r2SCAN with HSE06 band edges gives interstitial sulfur (S_{i}) in ordered MgSe0.5S0.5 [#166] (in the growth that favours it most) (remark: further charges may be stable) a formation energy at the VBM for charge state 0 of 2.17 eV and a formation energy at the VBM for charge state -2 of 8.16 eV.
DFT (r2SCAN) gives CuTeF6 [#15] a formation energy of -1.96 eV/atom.
r2SCAN+U gives SrBiMn2O6 [#8] a G of 74.9 GPa, an E-modulus of 191 GPa, a Poisson coefficient of 0.28, a mass per unit volume of 7.12 g/cc, a bulk modulus of 141 GPa and an elastic anisotropy index Aᵁ of 0.32.
DFT (r2SCAN) gives Sr6HoSc(BO3)6 [R-3] a formation energy of -3.20 eV/atom.
DFT (r2SCAN) predicts that La6IrPt2N [P21/c] has an electric field gradient Vzz at N of -1.10 ×10²¹ V/m², an EFG asymmetry parameter η at the N site of 0.89, an abs(CQ) for N of 0.544 MHz and a highest N NQR frequency of 0.529 MHz.
DFT (r2SCAN) gives Nb12IrAu3 [Pmmm] a bare plasma frequency ωpl of 2.69 eV, a Fermi-surface rms average of vF of 1.95 ×10⁵ m/s, an interconnect figure of merit ρλ of 15.2 ×10⁻¹⁶ Ω m², a plasma frequency along the direction where it is lowest of 2.62 eV, a maximum plasma energy ħω_p of 2.75 eV and a ρλ along the most favorable axis of 15.1 ×10⁻¹⁶ Ω m².
DFT (r2SCAN) gives BaSrTiO4 [#107] an optical dielectric constant of 4.66, a refractive index of 2.16, a birefringence Δn of 0.050, a normal-incidence reflectance below the band gap of 0.134, an electronic polarizability volume of 13.3 Å³ per formula unit and an ωLO,max of 656 cm^-1.
DFT (r2SCAN) gives the FeAu4(121) surface [#87] a work function Φ of 4.98 eV.
DFT (r2SCAN) predicts that In2MoTeO8 [#65] has a bulk modulus B0 of 139 GPa.
r2SCAN+U predicts that Ni6OF11 [#8] has a single-crystal elastic constant C11 of 209 GPa, a single-crystal elastic constant C12 of 59.5 GPa, a single-crystal elastic constant C13 of 113 GPa, a single-crystal elastic constant C22 of 232 GPa, a single-crystal elastic constant C23 of 63.6 GPa and a single-crystal elastic constant C33 of 207 GPa.
DFT (r2SCAN) gives Ni8Ir2Ga [#12] a DOS(EF) of 1.02 per eV per atom.
DD-r2SCANH with spin-orbit coupling gives ZrSn3O8 [P2] an offset of the lowest direct gap above the band gap computed with DD-r²SCANH of 0.05 eV.
DFT (r2SCAN) gives HgRuF6 [#2] a formation energy relative to the convex hull of 0.0 meV/atom, a cohesive energy of 3.35 eV/atom, a mass per unit volume of 6.02 g/cc and a formation energy with SOC of -1.837 eV/atom.
r2SCAN+rVV10 shifted to the HSE06 gap predicts that C12H7BrN2O2S [P-1] has an absorption threshold for vertical transitions at α = 1 μm⁻¹ of 3.37 eV, a theoretical excess of the optical onset over the energy gap of 0.07 eV, an absorption threshold for vertical transitions at α = 10 μm⁻¹ of 4.43 eV, an absorption coefficient at 589 nm from direct transitions of 0.00 per μm and an ideal PCE at 0.5 μm absorber thickness (direct transitions only) of 1.1 %.
rVV10 predicts that Zr2InN [#166] has an electronic density of states near the Fermi level (within about 0.2 eV) of 0.449 states/eV per atom and a Fermi-surface average of vF of 3.861 10⁵ m/s.
r2SCAN+U predicts that Rb3Ag2PuCl9 [#12] has an occupied Pu 5f band center relative to the Fermi level of -2.11 eV, a Cl 3p orbital occupancy per atom of 5.5 and an occupied Cl 3p band center relative to the Fermi level of -2.84 eV.
DFT (r2SCAN) gives Ba3P6O6N8 [P-3] a position of the strongest Raman peak of 630 cm^-1, an area percentage of the strongest Raman peak of 29, a Raman efficiency of the strongest peak of 74 ×10⁻⁹ per cm per sr, a spectrally integrated Raman efficiency (all bands) of 250 ×10⁻⁹ per cm per sr and a ⟨ε∞⟩ of 3.56.
r2SCAN+SOC gives electrons in Ba3Si6O9N4 [P3] a S (300 K, doping 1e+18 cm⁻³) of -390 uV/K, a S (300 K, doping 1e+19 cm⁻³) of -200 uV/K and a S (300 K, doping 1e+20 cm⁻³) of -63 uV/K.
r2SCAN+U gives SrCoRhO6 [#1] a ⟨V_Bader⟩(Sr) of 17.5 Å³, a ⟨V_Bader⟩(Co) of 6.6 Å³, a ⟨V_Bader⟩(Rh) of 9.9 Å³ and a ⟨V_Bader⟩(O) of 13.8 Å³.
DFT (r2SCAN) predicts that RuIr11 [#2] has a mass per unit volume of 21.68 g/cc, a formation energy ΔEcp relative to the most competing phases of 7 meV/atom, a cohesive energy of 7.07 eV/atom and a total density of states (TDOS) at EF of 0.83 per eV per atom.
PBEsol ΔSCF, scaled to measurement gives Ca14Ac7P6NI28 [#143] (site: Ac1) an estimated energy of the first Ce³⁺ 4f–5d absorption band of 2.40 eV.
r2SCAN+rVV10 predicts that La2Ac4O6Te3 [#69] has a volume per atom of 23.6 A^3/atom.
DFT (r2SCAN) predicts that the (010) surface of Hf7Pd35Te12 [C2/m] has a surface energy σ of 0.07 J/m2.
DFT (r2SCAN) predicts that SrPtCu [#74] has a bare plasma frequency ωpl of 3.48 eV, a Fermi-surface rms average of vF of 6.12 ×10⁵ m/s, an interconnect figure of merit ρλ of 26.1 ×10⁻¹⁶ Ω m², a plasma frequency along the direction where it is lowest of 3.38 eV, a maximum plasma energy ħω_p of 3.60 eV and a ρλ along the most favorable axis of 24.5 ×10⁻¹⁶ Ω m².